Simulation summary

Task: estimate the DFT-r2SCAN result for Zn(N3)2 (zinc diazide) in C2 (remark: signs depend on the cell's orientation).
Answer: electronic part of the linear electro-optic coefficient r22 -0.75 pm/V, electronic part of the linear electro-optic coefficient r43 -0.04 pm/V, electronic part of the linear electro-optic coefficient r52 0.03 pm/V, electronic part of the linear electro-optic coefficient r12 0.87 pm/V, electronic part of the linear electro-optic coefficient r63 0.02 pm/V and electronic part of the linear electro-optic coefficient r41 0.03 pm/V

Q: What does DFT-HSE06 give for GaAl2N2Sb in P21 (on the lattice of GaAl2N2As)?
A: The theoretical band-gap energy is 1.5 eV.

Q: What does DFT-r2SCAN give for SiO2 (silicon dioxide) in Ama2 (remark: without LO-TO splitting)?
A: The highest optical phonon frequency at Γ is 1211 cm-1.
Experiment gives SiO2 (P42/mnm) a highest zone-centre phonon of 966.2 cm⁻¹ (Raman).

Task: estimate the DFT-r2SCAN result for Zr2Rh5Si3 in Cmc21.
Answer: theoretical band-gap energy 0.0 eV

Q: What does DFT-r2SCAN give for SiGe5O12 in Cm?
A: The mean atomic volume is 14 Å³ per atom.

Q: What does DFT-HSE06 give for Na2GeTeO6 in R3?
A: The theoretical band-gap energy is 4.9 eV.

Task: estimate the DFT-r2SCAN result for PrPdPb in P-62m.
Answer: spectral extent of optical hyperbolicity 0.00 eV and average interband contribution to Im(ε) in the 800–2500 nm range 34

Q: What does DFT-r2SCAN give for Nb4AlC3 in P63/mmc?
A: The mean on-site interatomic force constant (IFC) for Nb is 281 N/m, the mean on-site interatomic force constant (IFC) for Al is 93 N/m and the mean on-site interatomic force constant (IFC) for C is 253 N/m.